compound, space group, theory, volume at 300 K with vibrations by PBEsol [Å³ per atom], measured
cubic Lu-Ni-Pb compound LuNi2Pb, "Fm-3m, no. 225", "PBEsol, at 300 K with vibrations", 16.65, -
rhombohedral nickel hydride (Ni4H5), "R-3m, no. 166", "PBEsol, at 300 K with vibrations", 6.13, -
La4Bi3, I-43d, "PBEsol, at 300 K with vibrations", 33.28, -
titanium tin carbide MAX phase, -, "PBEsol, at 300 K with vibrations", 14.68, -
TbCuO2, R-3m, "PBEsol, at 300 K with vibrations", 15.41, -
orthorhombic tantalum nickel boride (TaNiB2), "Pnma, no. 62", "PBEsol, at 300 K with vibrations", 9.48, volume 9.58 Å³/atom (diffraction)
Nb3SnH, Ama2, "PBEsol, at 300 K with vibrations", 15.21, -
trigonal AlSiCN, "P3m1, no. 156", "PBEsol, at 300 K with vibrations", 10.51, -